Calculated properties

C$_{5}$H$_{5}$BrClN (space group Pca2$_{1}$) | r²SCAN+D3(BJ) | volume: 12.3 Å³ per atom [measured: volume 12.89 Å³/atom (297 K, diffraction)]
suolunite (Ca$_{2}$Si$_{2}$O$_{5}$(OH)$_{2}$·H$_{2}$O) | r2SCAN meta-GGA | largest ω$_{LO}$ among the polar modes: 3276 cm⁻¹
Y$_{2}$O$_{2}$(O$_{2}$) (space group C2/m), temperature: 300 | self-consistent phonons (a learned potential corrected by r²SCAN+rVV10, on DFT's structure as the potential relaxed it when warm) | lowest static phonon frequency in the supercell at room temperature (SCPH, r2SCAN-corrected potential): 76 cm⁻¹ | lowest static phonon frequency among unit-cell-doubling modes at room temperature from SCPH using an r²SCAN-corrected interatomic potential: 81 cm⁻¹ | lowest static optical phonon frequency at Γ (SCPH, r²SCAN-corrected potential, 300 K): 133 cm⁻¹ | σ^A (300 K, SCPH, r²SCAN-corrected MLIP, incl. zero-point motion): 0.22 | mean atomic volume at room temperature by SCPH with an r²SCAN-corrected machine-learned force field: 12.86 Å³ per atom | vibrational free energy at room temperature from SCPH with an r2SCAN-corrected potential: 39.6 meV/atom [measured: Y2O2(O2) (P21/c): volume 17.16 Å³/atom (diffraction)]
Ag2Zn(SCN)4 (space group C2/c) | r2SCAN meta-GGA | total (electronic + ionic) dielectric constant: 4.9
MgRh$_{4}$Zn$_{2}$In (space group P4/mmm), substitutional Cd impurity at the Mg site ($\mathrm{Cd_{Mg}}$), substitution level 1/4 | DFT (PBEsol) | energy of substitution: 0.88 eV
Ca5C2Se (space group Cm) | r2SCAN meta-GGA | G: 13.8 GPa | modulus of elasticity in tension: 35.6 GPa | Poisson's ratio: 0.29 | volumetric mass density: 2.16 g/cm3 | bulk modulus under hydrostatic loading: 28.0 GPa | universal elastic anisotropy index: 0.81
Ba2Mn2OSe2F2 (space group I4/mmm), (101) surface, ending in half a plane of Se over F, from the bulk band edges | r2SCAN meta-GGA | surface ionization potential: 3.98 eV
ZnMoO4 (space group P2/c), Rh substituting for Zn, 1 in 4 | r²SCAN+D3(BJ) | net spin magnetisation per cell: 1 μ_B | highest spin moment of any atom: 0.313 μ_B
KHSeO$_{3}$ (space group P$\bar{1}$), at T = 300 K | r2SCAN meta-GGA | lattice thermal conductivity (κ$_{l}$) along [100]: 1.0 W m⁻¹ K⁻¹ | κ$_{ph}$ ∥ b: 1.1 W m⁻¹ K⁻¹ | c-axis lattice thermal conductivity: 1.2 W m⁻¹ K⁻¹
Ca$_{3}$Sn (space group Pm$\bar{3}$m) | r2SCAN meta-GGA | ΔH$_{f}$: -0.52 eV/atom
Mg3(BO3)2 (space group Pnnm) | DFT (PBE) | total (electronic + ionic) dielectric constant: 7.8 [measured: static permittivity 7.2 (ceramic, at 16 GHz)]
BaWSe4 (space group I41/a) | evGW0@PBEsol | calculated minimum vertical band gap: 2.291 eV
cristobalite-type BAsO4 (space group I-4), B vacancy, in the growth that favours it most | r²SCAN with HSE06 band edges (remark: further charges may be stable) | midgap formation energy: 5.45 eV
BaAg2SiSe4 (space group I-42m), electrons | r²SCAN with spin–orbit coupling (remark: The undoped crystal's own electrons and holes change the coefficient by 10 μV/K or more up to 10¹⁸ per cm³ at 900 K, and the second set's often at heavier doping and lower temperature too. Those values hang on the gap, and on giving electrons and holes the same relaxation time. r2SCAN usually makes a gap too narrow. HSE06 gives these bands a gap of 1.21 eV) | 600 K Seebeck coefficient when doped to 1e+18 carriers per cubic centimeter: -373 μV K⁻¹ | 600 K Seebeck coefficient when doped to 1e+19 carriers per cubic centimeter: -187 μV K⁻¹ | 600 K Seebeck coefficient when doped to 1e+20 carriers per cubic centimeter: -61 μV K⁻¹
XeF$_{3}$ (space group P2$_{1}$/c) | r²SCAN+rVV10 | Xe 5p orbital occupancy per atom: 4.0 | occupied Xe 5p band centre relative to the VBM: -3.12 eV | F 2p orbital occupancy per atom: 5.5 | occupied F 2p band centre relative to the VBM: -2.79 eV
Ti2VC2 (space group Cmcm) | r2SCAN meta-GGA | V quadrupolar coupling magnitude: 5.72 MHz | position of the highest-frequency peak in the vanadium NQR spectrum: 1.21 MHz
Cr$_{3}$GaN (space group P$\bar{4}$m2) | PBEsol+DMFT at 600 K | magnetic-ion character at the poorer band edge in DMFT, set to 0 if gapless or if a wide band determines the gap: 0.00 %
HfTi$_{5}$Mn$_{4}$ (space group P4/mmm) | r2SCAN meta-GGA | ΔH$_{f}$: -0.06 eV/atom
MgZrN$_{2}$ (space group I4$_{1}$/amd) | r2SCAN meta-GGA | ab-plane hole mass: 0.52 m_0 | effective hole mass along the crystallographic c axis: 0.92 m_0
Rb$_{3}$Mg$_{2}$CdCl$_{9}$ (space group P$\bar{3}$m1) | r²SCAN+rVV10 | calculated minimum direct band gap: 4.24 eV
DyFe6Ga6 (space group Immm) | r2SCAN meta-GGA (remark: 4f levels left out) | calculated E$_{gap}$: 0.00 eV
Zr$_{4}$Ti$_{2}$Sn$_{3}$C$_{3}$ (space group C2/c) | r2SCAN meta-GGA | DOS at the Fermi level: 0.39 per eV per atom
guanajuatite (Bi$_{2}$Se$_{3}$), substitutional vanadium impurity at the Bi site, 4c site (0.34, 0.25, 0.96) | r²SCAN+rVV10 with HSE06 band edges | (+2/+1) level relative to the valence band maximum: 0.38 eV | (+2/+1) level's depth below the conduction band minimum: 1.15 eV | (+1/0) level relative to the valence band maximum: 0.60 eV | (+1/0) level's depth below the conduction band minimum: 0.93 eV | (0/-1) level relative to the valence band maximum: 0.97 eV | (0/-1) level's depth below the conduction band minimum: 0.56 eV
Janus SnSeS (space group P3m1) | r²SCAN and r²SCAN+rVV10 | high-frequency dielectric constant ε$_{∞}$: 7.90 | ionic dielectric constant: 6.99 | refr. index: 2.81 | birefringence Δn: 0.473 | R (below E$_{g}$): 0.226 | electronic polarizability: 12.3 Å³ per formula unit
Y2RuCo3 (space group R-3m) | DFT (PBEsol) (remark: without LO-TO splitting) | highest-frequency Γ mode without LO–TO splitting: 257 cm⁻¹
Ca$_{3}$Pd$_{4}$In$_{7}$ (space group C2/m) | r2SCAN meta-GGA | average partial charge on calcium by Bader partitioning: 1.41 e | average partial charge on palladium by Bader partitioning: -1.08 e | average partial charge on indium by Bader partitioning: 0.01 e
Cu$_{2}$Ga$_{2}$TeS$_{3}$ (space group C2), n-type conduction | r²SCAN with spin–orbit coupling | 300 K Seebeck coefficient when doped to 1e+18 carriers per cubic centimeter: -258 μV K⁻¹ | 300 K Seebeck coefficient when doped to 1e+19 carriers per cubic centimeter: -98 μV K⁻¹ | 300 K Seebeck coefficient when doped to 1e+20 carriers per cubic centimeter: -29 μV K⁻¹
Ti(PO$_{4}$)F (space group C2/c), n-type conduction | r²SCAN with spin–orbit coupling | 300 K Seebeck coefficient when doped to 1e+18 carriers per cubic centimeter: -685 μV K⁻¹ | 300 K Seebeck coefficient when doped to 1e+19 carriers per cubic centimeter: -487 μV K⁻¹ | 300 K Seebeck coefficient when doped to 1e+20 carriers per cubic centimeter: -293 μV K⁻¹ | 300 K Seebeck coefficient when doped to 1e+21 carriers per cubic centimeter: -123 μV K⁻¹
NaZr$_{7}$Al$_{6}$C$_{10}$Bi$_{2}$ (space group P$\bar{3}$m1) | r2SCAN meta-GGA | net magnetic moment μ: 0.00 μ_B/atom
C$_{15}$H$_{14}$O$_{4}$ (space group P$\bar{1}$) | r²SCAN+rVV10 | ΔH$_{f}$: -0.28 eV/atom
PbMnZnF$_{6}$ (space group P312) | WC | highest spin moment of any atom: 4.438 μ_B | magnetocrystalline anisotropy energy (positive for an easy axis): -0.008 meV/atom | magnetocrystalline anisotropy energy per unit volume (positive values favor an easy axis): -0.084 MJ/m³ | orbital part of the moment on the most strongly magnetic element: 0.004 μ_B
amorphous Al$_{2}$HfO$_{5}$, substitutional Nb impurity at the Al site ($\mathrm{Nb_{Al}}$), averaged over sites | r2SCAN meta-GGA (remark: the same calculation in HSE06 failed its lab check; a learned potential made the glass) | (+2/+1) level relative to the valence band maximum: 2.48 eV | (+1/0) level relative to the valence band maximum: 3.32 eV | (0/-1) level relative to the valence band maximum: 3.91 eV